compound	space group	system	method	remark	result	experiment
Ruddlesden–Popper Mn2Ca3O7	Cmc2_1	neutral O vacancy, O-rich growth, Wyckoff site 8b at x = 0.11, y = 0.04, z = 0.18	r2SCAN+U	-	change of net moment 0.0 μB	-
intermetallic TiTaRhIr	I-4m2	-	r2SCAN	-	formation energy -0.70 eV/atom	-
lanthanum gold tin telluride LaAuSnTe3	Cmcm	-	r2SCAN+rVV10	-	mean Bader charge (La) 1.68 e; mean Bader charge (Au) -0.48 e; mean Bader charge (Sn) 0.81 e; mean Bader charge (Te) -0.67 e	-
barium silver zinc antimonide Ba2AgZn3Sb4	P-4m2	-	r2SCAN+rVV10	metallic, and in good metals electrons carry most of the heat	bulk over shear modulus 2.71; longitudinal sound speed 3.47 km/s; transverse sound speed 1.72 km/s; mean sound speed 1.93 km/s; Debye temperature 194 K; minimum lattice thermal conductivity 0.44 W/(m K)	-
barium cobalt oxide Ba2CoO4	Pnma	-	Meep, on r2SCAN with the gap of HSE06	-	wire-grid extinction ratio at 365 nm 2.3 dB; wire-grid transmittance at 365 nm 90 %	-
magnesium silver tin selenide MgAg2SnSe4	I-42m	ε_biax = +1.5% in the (110) plane, all other strains zero	vdW-DF2	-	energy relative to the unstrained cell 3.419 meV/atom; mean in-plane stress, positive in tension 1.192 GPa	-
radium gallium nitride Ra3Ga3N5	C2/c	(100) facet	r2SCAN	-	surface energy 0.59 J/m2	-
La2O3–Al2O3–ZrO2–HfO2 glass (60.9 mol% La2O3, 13 mol% Al2O3, 17.4 mol% ZrO2, 8.7 mol% HfO2)	-	-	r2SCAN+rVV10	a learned potential made the glass	harmonic heat capacity (500 K) 0.408 J/(g K); harmonic heat capacity (600 K) 0.418 J/(g K)	-
Sn2Ge3PI	Fdd2	(013) surface	r2SCAN	-	surface energy 0.33 J/m2	-
LiV2(PO4)3	P21/c	-	r2SCAN+U	-	effective density of valence states at 300 K 9.7e+20 per cm³; distance to the next valence band of its spin 0.00 eV; distance to the valence top of the other spin 0.96 eV	-
Sr3Al2Sn0.5Si1.5	Immm	random solid solution	r2SCAN	-	mixing energy 6.7 meV/atom; interaction parameter 0.125 eV per shared site; density 3.43 g/cm³; volume above Vegard's law 0.1 %	-
calcium silver germanide Ca2AgGe	P4/mmm	-	r2SCAN	-	field gradient Vzz (Ca) -0.91 ×10²¹ V/m²; field gradient's asymmetry (Ca) 0.00; quadrupole coupling size (Ca) 0.897 MHz; highest NQR line (Ca) 0.192 MHz; field gradient Vzz (Ag) 3.63 ×10²¹ V/m²; field gradient's asymmetry (Ag) 0.00	-
strontium lanthanum rhodium oxide SrLa2RhO6	P2_1/c	(10-1) facet, terminated by O over O, O and La	r2SCAN	-	surface energy 1.01 J/m2	-
strontium lanthanum telluride SrLa2Te4	I-42d	at 600 kelvin	r2SCAN+rVV10	-	lattice thermal conductivity within one 100 nm grain (a) 0.67 W/(m K); lattice thermal conductivity within one 100 nm grain (b) 0.67 W/(m K); lattice thermal conductivity within one 100 nm grain (c) 0.69 W/(m K)	-
thallium copper tantalum sulfide Tl3Cu3Ta2S8	C2	-	r2SCAN	-	shear modulus 10 GPa; Young's modulus 25 GPa	-
In0.25Al0.75P/Hg0.125Zn0.5Cd0.375S on Ge(110)	-	-	HSE06 with spin–orbit coupling	this method failed a lab check: barrier for electrons	electron barrier from the first layer into the second -0.597 eV	-
intermetallic Ni2Au	Fd-3m	-	r2SCAN	-	absorption of a small sphere in water (400 to 700 nm) 19 μm²/μm³; absorption of a small sphere in water (700 to 1350 nm) 4.5 μm²/μm³	-
intermetallic Ba6RhAu2In	R3	-	r2SCAN	-	field gradient Vzz (Rh) -4.64 ×10²¹ V/m²; field gradient's asymmetry (Rh) 0.00; field gradient Vzz (In) -0.93 ×10²¹ V/m²; field gradient's asymmetry (In) 0.00; quadrupole coupling size (In) 17.3 MHz; highest NQR line (In) 2.89 MHz	-
Mg2Y3Sb3O14	R-3m	-	r2SCAN	-	energy above hull 0.0 meV/atom; cohesive energy 5.58 eV/atom; density 5.64 g/cm³; formation energy with spin-orbit coupling -2.704 eV/atom	-
zirconium rhodium gallium germanide Zr3RhGa3Ge2	P-62m	-	r2SCAN	-	electrons per atom (filled shells, Zr 4d) 3.1; band centre from the Fermi level (filled shells, Zr 4d) -2.61 eV; electrons per atom (filled shells, Rh 4d) 8.3; band centre from the Fermi level (filled shells, Rh 4d) -3.40 eV; electrons per atom (filled shells, Ga 4s) 1.0; band centre from the Fermi level (filled shells, Ga 4s) -7.75 eV	-
potassium mercury cadmium bromide K2HgCdBr6	R3	-	r2SCAN+rVV10	-	electron mass (in the ab plane) 0.42 m_e; electron mass (along c) 0.32 m_e	-
Na2UP2O8	P-3	-	HSE06	-	theoretical band gap 3.59 eV	-
calcium cadmium tin bromide Ca2CdSnBr8	P2/m	-	r2SCAN+rVV10	-	energy above hull 37 meV/atom; cohesive energy 3.34 eV/atom; density 4.14 g/cm³; formation energy with spin-orbit coupling -1.576 eV/atom	-
intermetallic NiPt2Zn	P4/mmm	in the NiCu2Zn lattice	LDA	doubtful	mean Fermi velocity 3.756 10⁵ m/s	-
Ca2BaGeBr8	P2/m	-	HSE06	-	theoretical band gap 3.99 eV	-
CaPbTl2Se2Cl2	R3m	-	r2SCAN+rVV10	-	hole mass (harmonic mean over directions) 0.456 m_e	-
rubidium erbium copper selenide RbEr2Cu3Se5	Cmcm	-	r2SCAN	-	volume 22.7 Å³/atom	volume = 22.87 Å³/atom (diffraction)
Pr10C4Br15	P-1	-	r2SCAN+rVV10	metallic, and in good metals electrons carry most of the heat	bulk over shear modulus 1.84; longitudinal sound speed 3.11 km/s; transverse sound speed 1.75 km/s; mean sound speed 1.94 km/s; Debye temperature 187 K; minimum lattice thermal conductivity 0.38 W/(m K)	-
La2Zn4Ga3Al	P-4m2	-	r2SCAN	-	plasma frequency 4.73 eV; rms Fermi velocity 7.67 ×10⁵ m/s; resistivity times mean free path 17.5 ×10⁻¹⁶ Ω m²; lowest plasma frequency 3.94 eV; highest plasma frequency 5.07 eV; resistivity times mean free path along best axis 15.7 ×10⁻¹⁶ Ω m²	-
ZnSc2O4	Fd-3m	-	r2SCAN	-	mean phonon frequency (Zn) 167 cm-1; mean phonon frequency (Sc) 295 cm-1; mean phonon frequency (O) 433 cm-1	-
Ba8PtIn2	C2/m	-	r2SCAN	-	formation energy -0.40 eV/atom	-
NaGaPH	P3m1	-	r2SCAN	-	elastic constant (C11) 125 GPa; elastic constant (C12) 32.3 GPa; elastic constant (C13) 16.1 GPa; elastic constant (C33) 42.3 GPa; elastic constant (C44) 21.0 GPa; elastic constant (C14) -6.4 GPa	-